When Na2SnGeCl6 (R3, #146) (-0.5% [1-100] uniaxial strain) is calculated with r²SCAN, the volume is 30.2 Å³ per atom. We ran GGA-PBEsol on Sr4AsBiO (I4mm, #107) and found that its volume is 29.0 Å³ per atom. We ran r²SCAN on the Mo-Fe-Ni compound MoFe2Ni (I-4m2, #119) and found that its volume is 12.2 Å³ per atom. We ran HSE on iron aluminum germanide (FeAlGe) (I4mm, #107) and found that its volume is 13.0 Å³ per atom. We ran r²SCAN on the Fe-Rh-Pd-Ga compound FeRh4PdGa2 (P4/mmm, #123) and found that its volume is 13.8 Å³ per atom. We ran r²SCAN on the Ti-Ir-In compound Ti5Ir6In (Cmmm, #65) and found that its volume is 15.2 Å³ per atom. As measured, C12H24AgI3S6 (C2/m) has a volume of 12.63 Å³/atom (290 K, diffraction). We ran r²SCAN+rVV10 on C12H24AgI3S6 (C2/m) and found that its volume is 12.0 Å³ per atom. When Ta5W (C2/m) is calculated with GGA-PBEsol, the volume is 17.3 Å³ per atom. When Ti2FeH2 (I4/mmm) is calculated with MS-PBEl, the volume is 9.4 Å³ per atom. In the lab, GaTe (C2/m) shows a volume of 29.94 Å³/atom (diffraction). We ran LDA on gallium monotelluride (R-3m, #166) and found that its volume is 29.3 Å³ per atom. When ordered Sn0.375Ge0.375Si0.25 (R3m, #160) is calculated with PET-OMAD-S (machine-learned potential), the volume is 26.1 Å³ per atom. When Hf3GeC (Cmcm, #63) is calculated with GGA-PBEsol, the volume is 16.4 Å³ per atom. Experiment gives WIr (Pmma) a volume of 14.78 Å³/atom (diffraction). When the W-Ir compound WIr (P4/mmm, #123) is calculated with LAK, the volume is 15.1 Å³ per atom. When Ge2PtSe2S4 (Cm, #8) is calculated with r²SCAN+rVV10, the volume is 20.8 Å³ per atom. Experiment gives unstrained NaSbS2 (P-1) a volume of 23.95 Å³/atom (diffraction). When sodium metathioantimonite (C2/m, #12) ((001) biaxial strain, ε = +3%) is calculated with GGA-PBEsol, the volume is 23.3 Å³ per atom. When scandium iridium chloride (ScIrCl6) (C2, #5) is calculated with r²SCAN+rVV10, the volume is 23.3 Å³ per atom. When Ca2Ag3Ga (R-3m) is calculated with r²SCAN+rVV10, the volume is 21.0 Å³ per atom. We ran GGA-PBEsol on the W-V-Mn compound W3VMn8 (P3m1, #156) and found that its volume is 11.9 Å³ per atom. When ordered Mg2Sn0.75Si0.25 (Pm-3m, #221) is calculated with r²SCAN, the volume is 24.6 Å³ per atom. When rubidium sodium silver selenide (RbNaAg2Se2) (C2/m, #12) is calculated with GGA-PBEsol, the volume is 32.6 Å³ per atom. When Co3Au2AgPb2 (Amm2) is calculated with r²SCAN, the volume is 18.7 Å³ per atom. We ran PET-OMat-S (machine-learned potential) on MgHg3S3Te (P3m1) and found that its volume is 28.3 Å³ per atom. We ran r²SCAN on indium gallium germanide (InGa2Ge2) (I4/mmm, #139) and found that its volume is 21.4 Å³ per atom. When FeBSe3 (C2/m, #12) is calculated with r²SCAN, the volume is 19.4 Å³ per atom. We ran r²SCAN on yttrium scandium nitride (YSc2N3) (P-3m1, #164) and found that its volume is 12.4 Å³ per atom. When the Mn-Co-Ga compound Mn3Co4Ga (P4/mmm, #123) is calculated with MACE-MPA-0 (machine-learned potential), the volume is 11.9 Å³ per atom. In the lab, AgGaTe2 (I-42d) shows a volume of 29.51 Å³/atom (diffraction). We ran GGA-PBEsol on silver gallium ditelluride (P3m1, #156) and found that its volume is 26.4 Å³ per atom. Experiment gives ScBiO3 (C2) at ambient pressure a volume of 13.73 Å³/atom (diffraction). When scandium bismuth oxide (ScBiO3) (R-3, #148) (P = 2 GPa) is calculated with PET-MAD-S 1.6 (machine-learned potential), the volume is 13.5 Å³ per atom. When tin zinc selenide (SnZnSe2) (P4/mmm, #123) is calculated with PET-OMAD-S (machine-learned potential), the volume is 22.4 Å³ per atom. When hafnium antimonide (Hf5Sb4) (I4/m, #87) is calculated with r²SCAN, the volume is 25.5 Å³ per atom. When the Be-Zn compound Be5Zn (F-43m, #216) is calculated with GGA-PBEsol, the volume is 8.9 Å³ per atom. In experiments on unstrained Al2Cu (I4/mcm), the volume is 14.96 Å³/atom (diffraction). When θ-Al2Cu ((100) biaxial strain, ε = +2.4%) is calculated with r²SCAN, the volume is 14.8 Å³ per atom.